Simulation summary

Within r2SCAN, L12 CrNi3 [Pm-3m] is found to have an average volume per atom of 11.0 Å³ per atom.
hexagonal Al1 Be3 Nb1 Ti1 [P63mc] was studied in r2SCAN, where its average volume per atom equals 12.4 Å³ per atom.
Within r2SCAN, CsCl-type MgY is found to have an average volume per atom of 27.8 Å³ per atom. Experiment gives MgY (Pm-3m) a volume of 27.20 Å³/atom (diffraction).
orthorhombic potassium trisulfide [Cmc21] was studied in r2SCAN+rVV10, where its average volume per atom equals 26.3 Å³ per atom. When K2S3 (Cmc21) is measured, the volume is 27.08 Å³/atom (diffraction).
Within PET-MAD-S 1.6 (machine-learned potential), BaScGeH [P-6m2] is found to have an average volume per atom of 22.9 Å³ per atom.
vacancy-ordered double perovskite cesium hexachlorotitanate was studied in r2SCAN+rVV10, where its average volume per atom equals 29.0 Å³ per atom. Measurements on Cs2TiCl6 (Fm-3m) find a volume of 29.64 Å³/atom (diffraction).
Within PBEsol, CsCl-type HfOs is found to have an average volume per atom of 16.7 Å³ per atom. When it is measured, the volume is 16.99 Å³/atom (diffraction).
Within r2SCAN, rhombohedral nickel ferrite [R3m] is found to have an average volume per atom of 10.4 Å³ per atom.
Within r2SCAN+D4, triclinic ordered Al0.25In0.75Se [P1] is found to have an average volume per atom of 27.0 Å³ per atom.
Within PBE, hexagonal nickel selenide is found to have an average volume per atom of 15.5 Å³ per atom. In the lab, it shows a volume of 15.55 Å³/atom (diffraction).
Within r2SCAN, triclinic Be1 Bi1 F7 Hg2 [P1] is found to have an average volume per atom of 15.4 Å³ per atom.
Within r2SCAN, EuBeF4 [I41/amd] is found to have an average volume per atom of 13.8 Å³ per atom.
Ba2SrWO6 [R-3] was studied in r2SCAN+rVV10, where its average volume per atom equals 15.7 Å³ per atom.
monoclinic Br5 In1 Se1 Ti1 [Pc] was studied in r2SCAN+rVV10, where its average volume per atom equals 29.0 Å³ per atom.
cubic Hf1 Os2 Si1 [Fm-3m] was studied in r2SCAN, where its average volume per atom equals 14.8 Å³ per atom.
tetragonal F4 Hg1 Pb1 [P4/mmm] was studied in r2SCAN, where its average volume per atom equals 15.6 Å³ per atom.
Within PBEsol, D022 niobium trialuminide (at 5 GPa) is found to have an average volume per atom of 15.1 Å³ per atom.
rhombohedral Al1 C1 Ga1 O1 [R3m] (2 + 2 superlattice) was studied in PBEsol, where its average volume per atom equals 11.9 Å³ per atom.
Within r2SCAN, trigonal Cs1 Nb9 Se18 [P-3m1] is found to have an average volume per atom of 34.0 Å³ per atom.
Within r2SCAN+rVV10, Ca3SbAs [R-3] is found to have an average volume per atom of 33.7 Å³ per atom.
Within r2SCAN, tetragonal K2 O5 Si1 Zr1 [P4/nmm] is found to have an average volume per atom of 15.1 Å³ per atom.
RbLiCd3S4 [Cm] was studied in r2SCAN, where its average volume per atom equals 25.0 Å³ per atom.
Within r2SCAN, monoclinic Au1 La1 S2 [P21/c] is found to have an average volume per atom of 23.2 Å³ per atom.
Within r2SCAN+rVV10, tetragonal As4 Cd2 Ge1 Si1 [I-4] is found to have an average volume per atom of 24.3 Å³ per atom.